r2SCAN predicts that Pd5ZnAl2 (I4/mmm) has a reflectance (λ = 450 nm) of 52 %, a reflectance (λ = 550 nm) of 60 %, a reflectance (λ = 633 nm) of 64 % and a reflectance (λ = 650 nm) of 64 %.
HSE06 gives Sr6N2BiSb (Fm-3m) a calculated energy gap of 0.9 eV.
r²SCAN+rVV10 predicts that Th2Pt2PbSn (P-4m2) has a modulus of rigidity (G) of 47 GPa and a modulus of elasticity of 124 GPa.
r2SCAN gives TiPtZn (P-62m) an unsigned quadrupole coupling constant (QCC) of Zn of 13.1 MHz and a highest Zn NQR frequency of 3.84 MHz.
PET-OMat-S (machine-learned potential) predicts that Cr3Ru (Cmcm) (remark: without LO-TO splitting) has a highest phonon wavenumber at q = 0 (without LO–TO splitting) of 290 cm⁻¹.
SevenNet-0 (machine-learned potential) predicts that VNbW2C2 (Pm) (remark: without LO-TO splitting) has a highest phonon wavenumber at q = 0 (without LO–TO splitting) of 636 cm⁻¹.
r2SCAN gives TiNbSb (Pnma) a volumetric mass density of 7.550 g cm⁻³, a ⟨dNN⟩ of 2.798 Å, a length of lattice vector a of 7.076 Å, a lattice parameter b of 3.647 Å, a cell length c of 8.950 Å and a shortest distance between niobium and a neighbouring atom of 2.777 Å.
r2SCAN predicts that trititanium aluminide (I4/mmm) has a modulus of rigidity (G) of 65.9 GPa, a modulus of elasticity of 165 GPa, a Poisson ratio of 0.25, a volumetric mass density of 4.22 g cm⁻³, a K of 111 GPa and a universal anisotropy index A^U of 1.3. Experimentally, Ti3Al (P63/mmc) has a shear modulus of 59 GPa, a Young's modulus of 144.7 GPa, a Poisson's ratio of 0.31 (polycrystal, 298 K), a density of 4.2 g/cm³ and a bulk modulus of 113 GPa.
r²SCAN+rVV10 predicts that Cs2KTlCl4 (P2/m) has a Cs 5p electron count per atom (filled states) of 6.0, a Cs 5p-band center vs. VBM (occupied states) of -6.87 eV, a K 3p electron count per atom (filled states) of 6.0, a K 3p-band center vs. VBM (occupied states) of -11.87 eV, a Tl 6s electron count per atom (filled states) of 1.9 and a Tl 6s-band center vs. VBM (occupied states) of -2.97 eV.
r2SCAN gives Nb5Ru (Cmmm) a single-crystal elastic constant C44 of 56.0 GPa, a single-crystal elastic constant C55 of 41.3 GPa and a single-crystal elastic constant C66 of 93.2 GPa.
r2SCAN gives Cu3GaAl2Se6 (C2) (remark: signs depend on the cell's orientation) a linear EO (Pockels) coefficient r41 of 0.17 pm/V and a linear EO (Pockels) coefficient r22 of 0.12 pm/V.
r2SCAN gives Mn5Al (P4/mmm) (remark: doubtful) a lowest optical phonon frequency at Γ (imaginary shown as negative) of -148.1 cm⁻¹.
r2SCAN gives BiPtSe (P213) a real dielectric function ε1(633 nm) of 5.8 and an Im(ε) at 633 nm of 19.
r2SCAN gives the BaAs2O6(021) surface (C2/c) (terminated by 3 O over O) a filled surface-state level above Ev of 0.36 eV and a scalar surface stress ½ Tr f (positive if tensile) of 0.8 N/m.
r2SCAN predicts that BaFeN2 (Cmce) has a convex hull distance ΔE_hull of 0.0 meV atom⁻¹, an E_coh of 4.65 eV/atom and a volumetric mass density of 5.81 g cm⁻³.
r2SCAN gives KHf2N3 (Cmcm) a VB1–VB2 splitting of 0.00 eV.
r²SCAN+rVV10 and PBEsol+U gives Cs2Pt3US6 (Fmmm) a high-frequency dielectric constant of 6.89, an ionic dielectric constant of 4.93, an index of refraction (n) of 2.62, a n_max − n_min of 0.694, a below-bandgap Fresnel reflectance of 0.201 and an electronic polarisability of 49.3 Å³ per formula unit.
r2SCAN predicts that the CaPdSn(101) surface (Pnma) (terminated by Ca over Pd, Ca and Sn) has an outward relaxation of surface Ca atoms relative to the slab center of -0.09 Å.
sX-LDA predicts that Na3TaSe4 (I-42m) (at 1.5 GPa) has a calculated min. direct gap of 2.941 eV.
HSE06 with spin–orbit coupling predicts that holes in the valence band of sodium lanthanum double sulfate (P-1) (remark: The holes are so heavy that they may hop rather than move in bands, which the calculation assumes) has a Seebeck coefficient at 600 K and a carrier concentration of 1e+18 cm⁻³ of 769 μV K⁻¹, a Seebeck coefficient at 600 K and a carrier concentration of 1e+19 cm⁻³ of 571 μV K⁻¹, a Seebeck coefficient at 600 K and a carrier concentration of 1e+20 cm⁻³ of 372 μV K⁻¹ and a Seebeck coefficient at 600 K and a carrier concentration of 1e+21 cm⁻³ of 172 μV K⁻¹.
r²SCAN+D3(BJ) predicts that SnSSe (Ima2) has a formation energy from the elements of -0.4 eV/atom.
r²SCAN with spin–orbit coupling gives CrNi3Pd12 (P4/mmm) a spin part of the magnetisation of 0.15 T.
r2SCAN predicts that Si substituting for P (site 1 of 2) in SrP (P-62m) (1 in 18) has a length of lattice vector a of 8.090 Å, a cell length c of 6.076 Å, a ⟨dNN⟩ at the dopant site of 2.253 Å and an atomic volume change ΔΩ/Ω0 of 0.749 %.
r²SCAN+rVV10 shifted to the HSE06 gap predicts that C5H7Cl3N2O (P21/c) has a direct absorption onset at α = 1 μm⁻¹ of 3.70 eV, a calculated optical absorption onset relative to Eg of 0.28 eV, a direct absorption onset at α = 10 μm⁻¹ of 3.75 eV, an absorption coefficient at 589 nm from direct transitions of 0.00 per μm and a photovoltaic efficiency limit of a 0.5 μm film from direct optical transitions of 0.7 %.